First-principles data

Crystal  Space group  Case  Theory  Remark  Result  lab value
Na6BeS4  P63mc, #186  temp. 300 K  r2SCAN meta-GGA  -  cubic forces at classical thermal displacements percent of harmonic 25; four phonon percent of heat carrying phonons scattering 9; tunnelling percent of conductivity 18  -
Sr2Ni2Sn2N  C2/m, #12  -  r2SCAN meta-GGA  -  permittivity at 633 nm (ε1) -0.51; permittivity at 633 nm (ε2) 12  -
ordered Mg0.25Cd0.75Te  Amm2, #38  tellurium vacancy defect, crystallographic site 2b, atomic coordinates (0.5, 0, 0.62)  HSE06 hybrid DFT  further charges may be stable  transition level above valence band (+2/0) 1.11 eV; transition level below conduction band (+2/0) 0.80 eV  -
CuCNS  P63mc  -1% biaxial strain in the (10-10) plane  MACE-MPA-0 (machine-learned potential)  -  volume 17.8 Å³ per atom  unstrained CuCNS (Pbca): volume 16.53 Å³/atom (diffraction)
BaTi2O5  C2/m  electrons  r²SCAN with spin–orbit coupling  -  highest power factor over relaxation time (300 K) 4.8 ×10¹⁰ W/(m K² s); highest power factor over relaxation time (600 K) 13 ×10¹⁰ W/(m K² s); highest power factor over relaxation time (900 K) 20 ×10¹⁰ W/(m K² s)  -
triclinic HfZrO4 (001) [baddeleyite (001)]/sillenite-type Bi12GeO20 (100) stack  -  -  r²SCAN+rVV10 with HSE06 band edges  -  valence offset (film less substrate) -0.527 eV; conduction offset (film less substrate) 1.47 eV  -
ZnBeO2  I-42d, #122  (101)-oriented surface, top layer half a plane of O, then Zn, from the bulk band edges  HSE06 hybrid DFT  -  surface electron affinity 2.16 eV  -
CeTeCl  Pnma, #62  -  r²SCAN+rVV10  -  calculated least direct gap 0.92 eV; calculated band gap with spin-orbit coupling 0.80 eV  -
K2CuIrH6  P-3m1  +1% biaxial strain in the (0001) plane, other dimensions held  HSE06 hybrid DFT  without LO-TO splitting  highest zone-center phonon frequency 2005 cm⁻¹  -
ordered SrNi2Sb0.5As1.5  P-4m2, #115  -  r2SCAN meta-GGA  -  absorption of a small sphere in water (400 to 700 nm) 24 μm²/μm³; absorption of a small sphere in water (700 to 1350 nm) 8.5 μm²/μm³  -
TiMoNiAl  F-43m, #216  -  PET-OMat-S (machine-learned potential)  -  formation energy -0.22 eV per atom  -
Fr2KInBr6  Fm-3m  -  r²SCAN with spin–orbit coupling  -  valence spin splitting 0.00 meV; valence spin splitting coefficient α 0.00 eV Å; conduction spin splitting 0.00 meV; conduction spin splitting coefficient α 0.00 eV Å  -
Mg2Ir  Cmcm, #63  -  r2SCAN meta-GGA  -  shear modulus 54.5 GPa; Young's modulus 140 GPa; Poisson ratio 0.29; density 8.30 g/cm³; hydrostatic bulk modulus 109 GPa; universal anisotropy index 0.54  -
Rb3GdSc2O6  C2/m  -  an estimate of Ce³⁺'s light (r²SCAN+U ΔSCF and a learned potential's force constants, scaled to measurement)  -  estimated energy of Ce³⁺'s 5d-4f emission 1.64 eV  -
Ti2FeNi  Fm-3m  -  r2SCAN meta-GGA  -  reflectance (450 nm) 50 %; reflectance (550 nm) 51 %; reflectance (633 nm) 53 %; reflectance (650 nm) 53 %  -
V4Pd2C3  P-3m1, #164  -  r2SCAN meta-GGA  -  formation energy -0.51 eV per atom  -
YMn2Ga2C  P4/mmm, #123  -1% uniaxial deformation along [100]  r2SCAN meta-GGA  -  net magnetic moment 0.89 μB per atom  -
Hf3VRh2  P4/mmm  -  r2SCAN meta-GGA  -  field gradient Vzz (V) 3.84 ×10²¹ V/m²; field gradient's asymmetry (V) 0.03; quadrupole coupling size (V) 4.83 MHz; highest NQR line (V) 1.03 MHz; field gradient Vzz (Rh) -5.67 ×10²¹ V/m²; field gradient's asymmetry (Rh) 0.16  -
Y2Mo3O12  Pba2, #32  oxygen-site fluorine, Wyckoff 4c, x = 0.18, y = 0.37, z = 0.64, in the chemical potential limit that most favors the defect  r²SCAN with HSE06 band edges  -  formation energy with Fermi level at valence band top (charge +1) -2.06 eV; formation energy with Fermi level at valence band top (charge 0) 2.10 eV; formation energy with Fermi level at valence band top (charge -1) 7.61 eV  -
Na2Pb2O3  C2/m  -  r²SCAN+rVV10  -  electron mass (along b) 0.42 m_e; electron mass (normal to the ab plane) 1.1 m_e; electron mass (along a) 1.7 m_e  -
Ho on an InGaP2 (110) substrate  -  -  r²SCAN with HSE06 band edges  this method failed a lab check: a barrier's change between two contacts on one III–V crystal; this method failed a lab check: a barrier's change between two nitrides or other such compounds on Si or Ge; 4f levels left out  electron barrier 1.05 eV; hole barrier 0.69 eV  -
In4Sb2Te9  C2/m, #12  -  r²SCAN+D3(BJ)  -  density of states within about 0.4 eV of the Fermi level 0.234 states/eV per atom; energy of mixing from Sb2Te3 and In2Te3 in the P-3m1 structure -21.17 meV/atom  -
Pt5ZnP  P4/mmm  -  r2SCAN meta-GGA  -  volume 15.0 Å³ per atom  -
Ba2TiVO6  I4/mmm, #139  -  r²SCAN+U  -  largest spin moment within a sphere 0.78 μB  -
ordered Cs0.5Rb0.5CaP  P4mm, #99  -  r²SCAN+rVV10  -  volume 33.3 Å³ per atom  -
SrCdSn2O6  R3  -  DFT (PBEsol)  -  lowest optical phonon at the zone centre (negative if imaginary) 94.63 cm⁻¹; mean electronic relative permittivity 4.890; long-wavelength refractive index (mean over directions) 2.211; birefringence (extraordinary less ordinary index) -0.039  -
Mo2CoNi  Pmmm, #47  -  r2SCAN meta-GGA  -  field gradient Vzz (Mo) 1.60 ×10²¹ V/m²; field gradient's asymmetry (Mo) 0.76; quadrupole coupling size (Mo) 0.850 MHz; highest NQR line (Mo) 0.234 MHz; field gradient Vzz (Co) 0.33 ×10²¹ V/m²; field gradient's asymmetry (Co) 0.11  -
NaTl3In2Br6  C2/m  -  r²SCAN+rVV10  -  electrons per atom (filled shells, Br 4p) 5.4; band centre from the valence band top (filled shells, Br 4p) -2.51 eV  -
Cs2S3  Cmc21  -  r²SCAN+rVV10  -  vibrational free energy (50 K) 25 meV/atom; vibrational free energy (100 K) 17 meV/atom; vibrational free energy (200 K) -11 meV/atom; vibrational free energy (298 K) -51 meV/atom; vibrational free energy (600 K) -216 meV/atom; vibrational free energy (1000 K) -493 meV/atom  -
α-Ti2Se (100)/cubic La2Hf2O7 (110) interface  -  -  r²SCAN+rVV10  -  shortest distance across 1.84 Å; interface dipole 1.00 eV  -
BaLaSe2F  P4/nmm, #129  -  r²SCAN and r²SCAN+rVV10  -  electronic permittivity 5.01; refractive index 2.24; birefringence 0.074; reflectance below the gap 0.146; electronic polarisability 19.2 Å³ per formula unit; highest polar longitudinal frequency 344 cm-1  -
Sr2ZnSn2  C2/m  -  r2SCAN meta-GGA  -  electrons per atom (filled shells, Zn 3d) 10; band centre from the Fermi level (filled shells, Zn 3d) -7.76 eV; electrons per atom (filled shells, Sn 5s) 1.7; band centre from the Fermi level (filled shells, Sn 5s) -7.55 eV; electrons per atom (filled shells, Sn 5p) 3.8; band centre from the Fermi level (filled shells, Sn 5p) -2.27 eV  -